DFT results

We ran LDA on cubic NbV (Pm-3m) and found that its density of states within about 0.2 eV of the Fermi energy is 1.756 states/eV per atom, its average band velocity magnitude at EF is 4.133 10⁵ m/s, its orientationally averaged unscreened plasma frequency is 8.718 eV and its bulk resistivity × MFP, directional mean is 3.488 10⁻¹⁶ Ω m². We ran PBEsol, with HSE06's band energies on tetragonal BeICl (P42/nmc) (carriers: holes) and found that its μp along the axis of maximum hole mobility, from full matrix elements is 19 cm²/(V s), its hole mobility perpendicular to the c axis in a tetragonal, trigonal or hexagonal crystal is 19 cm²/(V s), its hole mobility μh along the tetragonal, trigonal or hexagonal c axis is 0 cm²/(V s), its μ(m*_DOS/m0)^(3/2) for holes is 94 cm²/(V s), its hole transport relaxation time τh is 8 fs and its thermopower magnitude at a hole density of 10¹⁸ cm⁻³ from the same model is 590 μV/K. When rhombohedral Ta5AlC4 (R-3m) is calculated with r2SCAN, the width of the photon-energy range with indefinite permittivity is 0.00 eV, the CIELAB chroma C*ab is 7, the color coordinate L* is 78, the a* (CIE 1976 L*a*b*) is 4, the b* is 6 and the minimum plasma energy over polarizations is 3.23 eV. We ran r2SCAN+U on orthorhombic CaYMn2O6 (Pmn21) and found that its maximum magnetic moment on an individual atom is 3.11 μ_B, its magnetic polarization J is 0.76 T, its absolute value of the spin polarization at EF is 100 % and its energy change from FM to the most stable non-FM ordering is 28.7 meV per magnetic atom. We ran r2SCAN+rVV10 on monoclinic CsAuCd2P2 (C2/m) and found that its G is 16 GPa and its elastic modulus (E) is 41 GPa. We ran HSE06 on tetragonal H2SeO4 (P-4) and found that its theoretical band gap Eg is 6.07 eV. We ran r2SCAN on CuAl2-type Zr2Ni(110) surface (ISPIN = 1) and found that its surface energy is 2.01 J/m². We ran r2SCAN+D3(BJ)-ATM on a two-dimensional structure of 2H-GaS (4-layer) and found that its cleavage energy Ecl is 0.22 J/m². We ran MACE-MPA-0 (machine-learned potential) on tetragonal LuNbO4 (I41/amd) and found that its formation energy from the elements is -3.20 eV atom⁻¹. We ran vdW-DF3-opt2 on 2H-PbI2 (P-3m1) and found that its V/N is 41.8 Å^3/atom. In experiments on it, the volume is 41.79 Å³/atom (diffraction). When orthorhombic UTiO5(100) surface (Pbcm) is calculated with r2SCAN+rVV10, the semilocal ionisation potential IP = E_vac − EV is 8.09 eV and the surface semi-local DFT electron affinity (EA) is 6.50 eV. We ran revPBE on InSn (C2/m) and found that its theoretical band gap Eg is 0.00 eV. When InSn (phase not stated) is measured, the band gap is 0 eV (a metal, no gap). We ran HSEsol on monoclinic RbMg4ScAs4 (P2/m) and found that its theoretical max. energy gap near EF is 1.035 eV and its theoretical highest occupied to lowest unoccupied eigenvalue gap is 1.035 eV. We ran PET-MAD-S 1.6 (machine-learned potential) on orthorhombic ZrTa3C4 (Pmmm) and found that its G_VRH is 148.0 GPa, its VRH-averaged elastic modulus E is 369.6 GPa, its Poisson's ratio νH in the Hill approximation is 0.249, its polycrystalline P-wave velocity is 6.010 km s⁻¹, its polycrystalline transverse sound velocity is 3.475 km s⁻¹ and its Debye characteristic temperature from elastic data is 508.0 K. We ran r2SCAN on tetragonal SrC2 (I4/mmm) and found that its theoretical direct gap Eg,dir is 2.794 eV. When rock-salt TiN (Fm-3m) is calculated with PBE, the mass density is 5.37 g/cc, the E_compound − E_competing phases is -329 meV atom⁻¹, the energy of cohesion is 7.00 eV atom⁻¹ and the density of states at the Fermi level is 0.42 per eV per atom. When TiN (Fm-3m) is measured, the density is 5.43 g/cm³ (theoretical density) and the cohesive energy is 6.7 eV per atom (rock-salt).